Al2PAs (R-3m, No. 166) by DFT (r2SCAN) (remark: doubtful) => direction-averaged lattice contribution to the thermal conductivity at room temperature 43.94 W/(m·K), lattice contribution to the c-axis thermal conductivity at room temperature 26.73 W/(m·K), mean phonon thermal conductivity κ_ph at room temperature, excluding phonon-isotope scattering 43.94 W/(m·K)
LiMgAs (lithium magnesium arsenide) (F-43m, No. 216) by DFT (PBEsol) => direction-averaged lattice contribution to the thermal conductivity at room temperature 9.842 W/(m·K), mean phonon thermal conductivity κ_ph at room temperature, excluding phonon-isotope scattering 10.03 W/(m·K)
InAl2P2As (P3m1), +4.5% biaxial strain in the (10-10) plane by PET-MAD-S 1.6 (machine-learned potential) => direction-averaged lattice contribution to the thermal conductivity at room temperature 20.64 W/(m·K), lattice thermal conductivity perpendicular to the c axis at room temperature 25.81 W/(m·K), lattice contribution to the c-axis thermal conductivity at room temperature 10.28 W/(m·K), mean phonon thermal conductivity κ_ph at room temperature, excluding phonon-isotope scattering 20.66 W/(m·K)
berndtite (tin disulfide) (P-3m1, No. 164) by PET-MAD-S 1.6+D3(BJ) (machine-learned potential) => direction-averaged lattice contribution to the thermal conductivity at room temperature 10.49 W/(m·K), lattice thermal conductivity perpendicular to the c axis at room temperature 14.76 W/(m·K), lattice contribution to the c-axis thermal conductivity at room temperature 1.949 W/(m·K), mean phonon thermal conductivity κ_ph at room temperature, excluding phonon-isotope scattering 10.73 W/(m·K) [experiment: SnS2 (P-3m1): thermal conductivity = 3.45 W/(m K) (nanostructure, 16 nm, in the basal plane, 295 K, microfabricated thermoelectric measurement platform)]
anatase titanium dioxide by DFT (r2SCAN) => direction-averaged lattice contribution to the thermal conductivity at room temperature 11.82 W/(m·K), lattice thermal conductivity perpendicular to the c axis at room temperature 14.20 W/(m·K), lattice contribution to the c-axis thermal conductivity at room temperature 7.048 W/(m·K), mean phonon thermal conductivity κ_ph at room temperature, excluding phonon-isotope scattering 11.86 W/(m·K) [experiment: TiO2 (I41/amd): thermal conductivity = 13.9 W/(m K) (film, 345 nm, in the basal plane, 295 K, beam-offset time-domain thermoreflectance), thermal conductivity = 4.3 W/(m K) (film, 345 nm, along c, 295 K, time-domain thermoreflectance); TiO2 (anatase, I41/amd): thermal conductivity = 5.7 W/(m K) (300 nm polycrystalline sputtered film, through-thickness, electrical conductivity below 3 S/m, pulsed light heating thermoreflectance)]
zinc-blende boron arsenide, +1% [001] uniaxial strain by DFT (PBEsol) => direction-averaged lattice contribution to the thermal conductivity at room temperature 1184 W/(m·K), lattice thermal conductivity perpendicular to the c axis at room temperature 1185 W/(m·K), lattice contribution to the c-axis thermal conductivity at room temperature 1183 W/(m·K), mean phonon thermal conductivity κ_ph at room temperature, excluding phonon-isotope scattering 1362 W/(m·K) [experiment: BAs (zincblende, F-43m): thermal conductivity = 1000 W/(m K) (single crystal, grown by CVT with NH4I); unstrained BAs (zincblende, F-43m): thermal conductivity = 1180 W/(m K) (single crystal, 298 K, isotopically pure 11B, highest of many spots, time-domain thermoreflectance), thermal conductivity = 1260 W/(m K) (single crystal, 298 K, isotopically pure 10B, highest of many spots, time-domain thermoreflectance)]
Cd8S7O (P3m1, No. 156) by DFT (PBEsol) => direction-averaged lattice contribution to the thermal conductivity at room temperature 7.016 W/(m·K), lattice thermal conductivity perpendicular to the c axis at room temperature 6.979 W/(m·K), lattice contribution to the c-axis thermal conductivity at room temperature 7.091 W/(m·K), mean phonon thermal conductivity κ_ph at room temperature, excluding phonon-isotope scattering 7.197 W/(m·K)
MgZnO2 (magnesium zinc oxide) (P4/mmm, No. 123), +3% [110] uniaxial strain by DFT (r2SCAN) => direction-averaged lattice contribution to the thermal conductivity at room temperature 14.62 W/(m·K), lattice thermal conductivity perpendicular to the c axis at room temperature 14.90 W/(m·K), mean phonon thermal conductivity κ_ph at room temperature, excluding phonon-isotope scattering 14.93 W/(m·K)
Ga5As3Sb2 (Imm2, No. 44) by PET-MAD-S 1.6 (machine-learned potential) => direction-averaged lattice contribution to the thermal conductivity at room temperature 18.97 W/(m·K), mean phonon thermal conductivity κ_ph at room temperature, excluding phonon-isotope scattering 19.32 W/(m·K)